Calculated properties

Ag2CdSiO4 [I-4] by r2SCAN + SOC (remark: The undoped crystal's own electrons and holes change the coefficient by 10 μV/K or more up to 10¹⁸ per cm³ at 300 K, up to 10¹⁹ at 600 K and up to 10²⁰ at 900 K, and the second set's often at heavier doping and lower temperature too. Those values, of which some even have their sign reversed, hang on the gap, and on giving electrons and holes the same relaxation time. r2SCAN usually makes a gap too narrow. HSE06 gives these bands a gap of 1.24 eV) => intrinsic σ/τ at 300 K 0.014 ×10¹⁸ per Ω m s, intrinsic σ/τ at 600 K 0.38 ×10¹⁸ per Ω m s, intrinsic σ/τ at 900 K 1.5 ×10¹⁸ per Ω m s
LiTlO2 [I41/amd] by HSE06 => theoretical band gap Eg 1.24 eV
CoFeCrO4 [Imma] by r2SCAN+U => u_rms(Cr) along a at 298 K 0.059 Å, √⟨u_b²⟩ of Cr at 298 K 0.055 Å, rms displacement of Cr along c at 298 K 0.058 Å, u_rms(O) along a at 298 K 0.071 Å, √⟨u_b²⟩ of O at 298 K 0.069 Å, rms displacement of O along c at 298 K 0.071 Å
Ca3CrN4 [Pnma] by r2SCAN + SOC => intrinsic Scc(900 K) -562 μV K⁻¹
rutile MnF2 [P42/mnm] by HSE06 => ion-clamped dielectric constant 2.28, optical refractive index 1.51, Δn 0.028, reflectance in the transparent region below the gap 0.041, optical polarizability 2.83 Å³ per formula unit; vs observed: electronic permittivity = 2.25 (rutile, single crystal, along c, infrared reflectivity), refractive index = 1.476 (rutile, single crystal), size of the birefringence = 0.029 (at 632 nm)
Co6Fe3Al2In [Immm], -1.5% uniaxial strain along [100] by PBEsol => net magnetization 1.25 μ_B/atom
CaYAuSn [F-43m] by r²SCAN => D(EF) with spin-orbit interaction 0.30 per eV per atom
SbSiTe3 [R-3] by r2SCAN+rVV10 => stiffness coefficient c15 6.0 GPa